When LaPt2GaGe (P4/nmm) is calculated with DFT-r2SCAN, the reflectivity (450 nm) is 43 %, the reflectivity (550 nm) is 44 %, the reflectivity (633 nm) is 51 % and the reflectivity (650 nm) is 51 %.
We ran optPBE-vdW on Be2Ru (P6_3/mmc, #194) and found that its calculated energy gap is 0.0 eV. When Be2Ru (phase not stated) is measured, the band gap is 0 eV (a metal, no gap).
We ran r2SCAN+rVV10 on KLiNpCl6 (P-31c) and found that its energy above the convex hull is 4 meV atom⁻¹, its cohesive energy E_c is 3.94 eV/atom, its density is 3.18 g/cc and its heat of formation with spin-orbit effects included is -2.230 eV/atom.
When Ba2NpO2(PO4)2 (C2/m) is calculated with r2SCAN+U, the formation energy per atom is -3.1 eV/atom.
When a SmMg2H7(101) slab (P4_12_12, #92) (top layer H, then 2 H, from the bulk band edges) is calculated with DFT-HSE06 (remark: 4f levels left out), the surface ionisation energy is 6.0 eV.
We ran r2SCAN with HSE06 band edges on Tb on Ge's site in alpha-PbO2-type GeO2 (Pbcn) (remark: further charges may be stable) and found that its zero-phonon line energy E_ZPL for capture of an electron by the defect with charge 0 is 2.66 eV, its relaxation energy for electron capture in charge state 0 is 1.22 eV, its mean phonon energy E_ph for capture of an electron by the 0 charge state is 63 meV, its lower bound on the Huang–Rhys factor S for electron capture in charge state 0 is 19.3, its classical ΔE_b for nonradiative electron capture at charge 0 is 0.42 eV and its free-to-bound emission peak (radiative electron capture, initial q = 0) is 1.44 eV.
We ran DFT-r2SCAN on Ta2Cr4C3As3 (C2/c, #15) and found that its magnitude of m_s(Cr) with SOC is 2.20 μB.
We ran DFT-r2SCAN on ScNi4Rh (F-43m, #216) and found that its d_NN(Ni–Ni) is 2.35 angstrom, its shortest Ni–Rh bond length is 2.77 angstrom and its shortest Sc–Ni bond length is 2.78 angstrom.
We ran DFT-r2SCAN on Ba2InSn3 (Cm, #8) and found that its formation energy per atom is -0.7 eV/atom.
We ran DFT-r2SCAN on LaNi2Bi2 (P4/nmm, #129) and found that its electronic DOS at the Fermi energy is 0.46 per eV per atom.
We ran DFT-r2SCAN on EuAl (Pmmn, #59) and found that its volume per atom is 27 Å³ per atom.
We ran DFT-r2SCAN on a γ-tin nitride(211) slab and found that its surface ionisation energy is 5.3 eV. When Sn3N4 (Fd-3m) is measured, the surface ionisation energy is 5.9 eV (film).